Simulation summary

Cu2CdGeTe2S2 (C2) was studied in DFT-r2SCAN, where its volume equals 24 Å³/atom. A random mixed crystal of ZnxPb1−xTe (x = 0.743) (No. 216) was studied in r²SCAN+rVV10 (remark: The cell didn't keep the structure that is given, since its atoms moved up to 1.6 Å from their sites and it was strained by 7%, so its values are those of a distorted form), where its volume equals 31 Å³/atom. Within DFT-PBEsol, Ca3GeN (Pm-3m) is found to have a volume of 21 Å³/atom. Experimentally, it has a volume of 21.53 Å³/atom (diffraction). Within DFT-r2SCAN, cubic O3Sc2 is found to have a volume of 12 Å³/atom. Experiment gives O3Sc2 (Ia-3) a volume of 11.89 Å³/atom (296 K, diffraction).